Measurements on GaBiO3 (Pcca, 20 atoms per cell, time-of-flight neutron powder diffraction) yield a volume of the conventional unit cell of 276 Å³.
By experiment, one obtains for Al2O3 (sapphire, R-3c, hexagonal axes, 30 atoms per cell) a volume of the conventional unit cell of 255 Å³.
By experiment, one obtains for LiB(CN)4 (P-43m, 10 atoms per cell, X-ray diffraction) a volume of the conventional unit cell of 165 Å³.
Measurements on CsTiF4 (TlAlF4-related, P4/nmm, Z = 4) yield a volume of the conventional unit cell of 406 Å³.
By experiment, one obtains for CoTa2O6 (trirutile, P42/mnm, Z = 2, 300 K, powder XRD Rietveld refinement) a volume of the conventional unit cell of 206 Å³.
By experiment, one obtains for HfFe6Ge6 (P6/mmm, Z = 1, diffraction) a volume of the conventional unit cell of 175 Å³.
Measurements on BaCoS2 (P4/nmm, Z = 2, diffraction) yield a volume of the conventional unit cell of 187 Å³.
Measurements on YbBr3 (trigonal, R-3, hexagonal axes, Z = 6) yield a volume of the conventional unit cell of 804 Å³.
Measurements on Sn3Ru2 (P-4c2, 20 atoms per cell, diffraction) yield a volume of the conventional unit cell of 378 Å³.
By experiment, one obtains for LaRu4P12 (filled skutterudite, Im-3, 34 atoms per cell, 300 K, synchrotron diffraction) a volume of the conventional unit cell of 524 Å³.
Measurements on BaThO3 (Pm-3m, Z = 1, diffraction) yield a volume of the conventional unit cell of 90 Å³.
By experiment, one obtains for (NH4)2SnCl6 (cubic, Fm-3m, 68 atoms per cell) a volume of the conventional unit cell of 1020 Å³.